First-principles data

r2SCAN run on BaMg2(BO3)2 (#2) finished: C44 = 23.9 GPa, C55 = 32.8 GPa, C66 = 33.3 GPa, C14 = -8.3 GPa, C15 = 33.2 GPa, C16 = -1.3 GPa
r2SCAN shifted to the HSE06 gap run on Li14MgSi4 (I-42d) finished: long-wavelength refractive index = 4.00, optical permittivity ε_opt = 16.0, optical constant n at 589 nm = 4.14, Δn(λ → ∞) = 0.062, birefringence at 589 nm = 0.193, absorption threshold for vertical transitions at α = 1 μm⁻¹ = 0.60 eV
r2SCAN+U run on CrTi(PO4)2 (#1) finished: mean atomic volume = 12.3 Å³ per atom
r2SCAN run on Ga4As3Sb (#115) finished: ΔH_f = -0.37 eV atom⁻¹
r2SCAN with HSE06 band edges run on CuScHfSe4 (Imma), Mg on Sc's site, in the growth that favours it most finished: formation energy for E_F in the middle of the band gap = 0.41 eV
r2SCAN with HSE06 band edges run on Ca3Al3NbSi2O14 (P321), La on Ca's site, in the growth that favours it most (remark: further charges may be stable) finished: formation energy for E_F in the middle of the band gap = -1.05 eV
r2SCAN run on Ag (Fm-3m), +1% uniaxial strain along [110] finished: mean atomic volume = 17.3 Å³ per atom; vs experiment: unstrained Ag (Fm-3m): volume 17.05 Å³/atom (293 K, diffraction)
r2SCAN+U+rVV10 run on FeCl3 (#149) finished: max. phonon frequency = 346 cm-1, phonon band center = 187 cm-1, Debye temp. (from avg. phonon frequency) = 359 K, max. phononic bandgap width = 0 cm-1, zero-point energy = 34.8 meV per atom, constant-volume specific heat (Cv, 298 K) = 0.568 J/g·K; vs experiment: FeCl3 (R-3): Debye temperature 360 K (calorimetric, specific heat)